barium monoxide [P4/nmm, #129]
functional: r2SCAN
remark: without LO-TO splitting
top optical phonon: 299 cm-1
measured: BaO (Fm-3m): highest zone-centre phonon 146 cm⁻¹ (infrared TO mode)